Computed values

| Formula | Space group | Case | Functional | Remark | Result | experiment |
|---|---|---|---|---|---|---|
| monoclinic InGaAl2Sb3As | Cm | - | BEEF-vdW | without LO-TO splitting | highest zone-center phonon frequency 316 cm-1 | - |
| MnZnS2 | P-4m2 | - | rVV10 | - | mean electron effective mass 0.27 m_e | - |
| tetragonal Co2TeO6 | P42/mnm | - | r2SCAN+U | - | density 6.57 g/cm³; formation energy with spin-orbit coupling -1.170 eV/atom | - |
| In(101) on an OsP2(010) substrate | - | - | r2SCAN+rVV10 | - | shortest distance across 2.68 Å; interface dipole -1.08 eV | - |
| K3NpSn2Te6 | C2/m | - | r2SCAN+rVV10 | - | net magnetic moment 0.00 μB/atom | - |
| monoclinic GaPO2S2 | C2 | - | r2SCAN with spin–orbit coupling | - | valence spin splitting 0.00 meV; conduction spin splitting 0.00 meV | - |
| hexagonal Sc3Rh2PdGa3 | P-62m | - | r²SCAN | - | wavelength (dip in reflectance) 480 nm; reflectance (dip in reflectance) 48 % | - |
| GaAl(BO3)2 | R-3 | - | r²SCAN | - | volume 8.2 Å³/atom | - |
| trigonal Cr2Se3 | P-31c | +2% (0001) biaxial strain | GGA-PBEsol | - | density of states within about 0.4 eV of the Fermi level 0.346 states/eV per atom; spin polarisation near the Fermi level 79.49 %; largest spin moment on one atom 2.992 μB; energy relative to the unstrained cell 5.571 meV/atom; mean in-plane stress, positive in tension 2.359 GPa | unstrained Cr2Se3 (R-3): ordered moment 2.6 μB (for Cr, 6.5 K, quoted from the magnetic structure study of Adachi et al.) |
| monoclinic CaYO2(O2) | Cm | - | r²SCAN | - | mean Bader basin volume (Ca) 12.1 Å³; mean Bader basin volume (Y) 13.1 Å³; mean Bader basin volume (O) 14.6 Å³ | - |
| monoclinic Zr2Sn3S3Se7 | Cm | nanosheet, thickness 1 layer | r2SCAN+D3(BJ) | doubtful | surface electron affinity 5.88 eV | - |
| Ca2HgNAs | P4/mmm | on the lattice of Ca2HgNSb | PET-OMAD-S (machine-learned potential) | - | lowest optical phonon at the zone centre (negative if imaginary) -43.46 cm⁻¹ | - |
| orthorhombic Mn5Pt | Cmmm | - | GGA-PBEsol | doubtful | density of states within about 0.2 eV of the Fermi level 0.911 states/eV per atom; spin polarisation near the Fermi level 11.43 %; largest spin moment on one atom 2.229 μB | - |
| LaMg6Si2 | P4/mmm | - | r²SCAN | metallic, and in good metals electrons carry most of the heat | bulk over shear modulus 1.42; longitudinal sound speed 6.05 km/s; transverse sound speed 3.65 km/s; mean sound speed 4.03 km/s; Debye temperature 428 K; minimum lattice thermal conductivity 0.95 W/(m K) | - |
| monoclinic La6PtP2S3 | C2/m | - | r2SCAN+rVV10 | - | elastic constant (C46) -7.2 GPa | - |
| orthorhombic Ca3(PO4)2 | Amm2 | - | r²SCAN | - | computed band gap 5.30 eV | - |